DFT results

Ti6Ga2O in P-3m1
functional: HSE06
volume: 14.6 Å^3/atom

YAG (Y3Al5O12) in Ia-3d
functional: HSE06
volume: 10.8 Å^3/atom
measured: volume 10.83 Å³/atom (diffraction)

HfZrAsN in R3m
functional: r2SCAN
volume: 15.6 Å^3/atom

AsSBr in P21/m
functional: PET-OMat-S+D3(BJ) (machine-learned potential)
volume: 25.2 Å^3/atom